{"formula": "monoclinic PbCuP₂O₇", "sg": "No. 14", "case": "at 600 K", "xc": "r2SCAN", "median speed (heat carriers along the best direction) [km/s]": 1.3, "median lifetime (heat carriers along the best direction) [ps]": 1.9}
{"formula": "Mg2Cd2ZnSe5", "sg": "Imm2", "xc": "PBEsol", "energy of formation [eV/atom]": -0.84}
{"formula": "triclinic Pr₃CBr₅", "sg": "No. 2", "xc": "r2SCAN+rVV10", "elastic constant (C11) [GPa]": 49.1, "elastic constant (C12) [GPa]": 12.9, "elastic constant (C13) [GPa]": 10.8, "elastic constant (C22) [GPa]": 51.6, "elastic constant (C23) [GPa]": 12.7, "elastic constant (C33) [GPa]": 44.2}
{"formula": "Pt3Au2Ga2", "sg": "R-3m", "xc": "HISS", "volume [Å³/atom]": 16.4}
{"formula": "Rh4In3Al", "sg": "P4/mmm", "xc": "r2SCAN", "electrons per atom (filled shells, Rh 4d)": 8.5, "band centre from the Fermi level (filled shells, Rh 4d) [eV]": -2.60, "electrons per atom (filled shells, In 5s)": 0.9, "band centre from the Fermi level (filled shells, In 5s) [eV]": -7.03, "electrons per atom (filled shells, In 5p)": 2.0, "band centre from the Fermi level (filled shells, In 5p) [eV]": -4.24}
{"formula": "amorphous In₀.₄O₀.₆", "case": "O interstitial, mean over sites, Fermi level at the valence band's top, against O2 molecules", "xc": "HSE06", "remark": "this method failed its lab check; a learned potential made the glass", "formation energy (charge +1) [eV]": -0.17, "formation energy (charge 0) [eV]": 0.63, "formation energy (charge -1) [eV]": 3.23, "formation energy (charge -2) [eV]": 4.73}
{"formula": "Re (0001) in contact with W-terminated tungsten carbide-structured WC (0001)", "xc": "r2SCAN+rVV10", "work of separation [J/m²]": 5.76, "work of adhesion (at most twice the metal's surface energy) [J/m²]": 5.76, "contact angle [degrees]": 37.1, "spacing [Å]": 2.31}
{"formula": "orthorhombic YMgScS₄", "sg": "No. 74", "xc": "r2SCAN", "isochoric specific heat at 298 K [J/(g K)]": 0.550}
{"formula": "monoclinic CuAuTeSe₃", "sg": "No. 11", "xc": "HSE06 + spin-orbit coupling", "undoped conductivity over relaxation time (third, 300 K) [×10¹⁸ per Ω m s]": 0.00088, "undoped conductivity over relaxation time (third, 600 K) [×10¹⁸ per Ω m s]": 0.084, "undoped conductivity over relaxation time (third, 900 K) [×10¹⁸ per Ω m s]": 0.47}
{"formula": "Pd6Pt5In", "sg": "Cmmm", "xc": "r2SCAN", "electrons per atom (filled shells, Pd 4d)": 9.3, "band centre from the Fermi level (filled shells, Pd 4d) [eV]": -2.71, "electrons per atom (filled shells, Pt 5d)": 9.0, "band centre from the Fermi level (filled shells, Pt 5d) [eV]": -2.96, "electrons per atom (filled shells, In 5s)": 1.1, "band centre from the Fermi level (filled shells, In 5s) [eV]": -6.73}
{"formula": "cubic ordered AlSb₀.₁₂₅As₀.₈₇₅", "sg": "No. 216", "case": "antisite Sb on the Al sublattice, site 16e at 0.62 0.62 0.62", "xc": "r2SCAN with HSE06 band edges", "remark": "further charges may be stable", "zero phonon line (hole capture at charge 0) [eV]": 1.02, "relaxation energy (hole capture at charge 0) [eV]": 0.23, "mean phonon energy (hole capture at charge 0) [meV]": 27, "lower bound on the Huang Rhys factor (hole capture at charge 0)": 8.4, "classical barrier to nonradiative capture (hole capture at charge 0) [eV]": 0.68, "emission peak if radiative (hole capture at charge 0) [eV]": 0.79}
{"formula": "tetragonal AgMgInF₆", "sg": "No. 102", "case": "holes in the valence band", "xc": "r2SCAN + spin-orbit coupling", "remark": "The holes are so heavy that they may hop rather than move in bands, which the calculation assumes", "Seebeck coefficient at 900 K (doping 1e+18 per cm³) [μV/K]": 839, "Seebeck coefficient at 900 K (doping 1e+19 per cm³) [μV/K]": 641, "Seebeck coefficient at 900 K (doping 1e+20 per cm³) [μV/K]": 442, "Seebeck coefficient at 900 K (doping 1e+21 per cm³) [μV/K]": 239}
{"formula": "orthorhombic YRhSi₂", "sg": "No. 63", "case": "(021) facet", "xc": "r2SCAN+rVV10", "surface energy [J/m2]": 1.76}
{"formula": "ScMnRu2", "sg": "P4/mmm", "xc": "r2SCAN", "remark": "metallic, and in good metals electrons carry most of the heat", "bulk over shear modulus": 1.96, "longitudinal sound speed [km/s]": 5.78, "transverse sound speed [km/s]": 3.19, "mean sound speed [km/s]": 3.55, "Debye temperature [K]": 431, "minimum lattice thermal conductivity [W/(m K)]": 1.1}
{"formula": "Bi2CuSbO6", "sg": "P21/c", "case": "O vacancy, site 4e at 0.33 0.72 0.44, in the growth that favours it most", "xc": "r2SCAN with HSE06 band edges", "remark": "further charges may be stable", "formation energy with Fermi level in mid gap [eV]": 1.52}
{"formula": "monoclinic ordered SeI₀.₅Br₀.₅", "sg": "No. 15", "xc": "r2SCAN+rVV10", "mean Bader charge (Se) [e]": 0.06, "mean Bader charge (I) [e]": 0.05, "mean Bader charge (Br) [e]": -0.17}
{"formula": "triclinic LaCe₂I₆", "sg": "No. 2", "xc": "r2SCAN+rVV10", "hole mass (at 6° from [011]) [m_e]": 1.4, "hole mass (at 6° from the normal to the bc plane) [m_e]": 3.3}
{"formula": "tetragonal ZrRu₂Si₂", "sg": "No. 139", "xc": "PBEsol", "elastic constant C33 [GPa]": 314.4, "elastic constant C44 [GPa]": 73.58, "Drude plasma energy (mean over directions) [eV]": 4.963, "Drude plasma energy (in the basal plane) [eV]": 4.428, "Drude plasma energy (along c) [eV]": 5.887, "resistivity times mean free path, ρλ (mean over directions) [10⁻¹⁶ Ω m²]": 13.07}
{"formula": "orthorhombic Sr₄Rh₃Zn", "sg": "No. 25", "xc": "r2SCAN", "field gradient Vzz (Zn) [×10²¹ V/m²]": -7.44, "field gradient's asymmetry (Zn)": 0.45, "quadrupole coupling size (Zn) [MHz]": 21.9, "highest NQR line (Zn) [MHz]": 6.35}
{"formula": "SrY4In5", "sg": "P4/mmm", "xc": "r2SCAN", "reflectance (450 nm) [%]": 62, "reflectance (550 nm) [%]": 59, "reflectance (633 nm) [%]": 60, "reflectance (650 nm) [%]": 61}
{"formula": "tetragonal Pd₃PtAg₂Ga₂", "sg": "No. 107", "xc": "r2SCAN+SOC", "energy of formation [eV/atom]": -0.44}
{"formula": "ZrNi4Au", "sg": "F-43m", "xc": "r2SCAN", "site moments (Zr) [μB]": -0.07, "site moments (Ni) [μB]": 0.21}
{"formula": "AgGaTe2", "sg": "I-42d", "case": "Ga on Te's site, in the growth that favours it most", "xc": "r2SCAN+rVV10 with HSE06 band edges", "remark": "further charges may be stable", "formation energy with Fermi level in mid gap [eV]": 2.06}
{"formula": "triclinic CoV₅(PO₄)₆", "sg": "No. 1", "xc": "r2SCAN+U", "bulk modulus [GPa]": 139}
{"formula": "tetragonal MgCoPt₂B", "sg": "No. 123", "xc": "HSE06", "remark": "without LO-TO splitting", "top optical phonon [cm-1]": 573}
{"formula": "B2 YAu", "sg": "No. 221", "xc": "PBE+D3", "lattice constant a [Å]": 3.559, "measured": "a = 3.559 Å (diffraction)"}
{"formula": "SrAgAs", "sg": "P21/m", "xc": "HSE06", "calculated band gap [eV]": 0.00}
{"formula": "tetragonal CsAg₂VO₄", "sg": "No. 121", "xc": "r2SCAN", "hole mass (in the ab plane) [m_e]": 2.5, "hole mass (along c) [m_e]": 0.91}
{"formula": "Cs2HgTcCl6", "sg": "R-3m", "xc": "r2SCAN+rVV10", "largest spin moment within a sphere [μB]": 2.09}
{"formula": "tetragonal TiRh", "sg": "No. 123", "case": "+2% biaxial strain in the (001) plane", "xc": "r2SCAN+rVV10", "remark": "doubtful", "energy relative to the unstrained cell [meV/atom]": 6.348}
{"formula": "orthorhombic ZrRuAl", "sg": "No. 62", "xc": "r2SCAN", "nearest neighbours (Ru–Al) [Å]": 2.55, "nearest neighbours (Zr–Ru) [Å]": 2.69}
{"formula": "CaI₂ (0001) grown on GaAs (111)B, coincidence cell 2", "xc": "r2SCAN+rVV10 with HSE06 band edges", "valence offset (film less substrate) [eV]": -2.87, "conduction offset (film less substrate) [eV]": 0.104}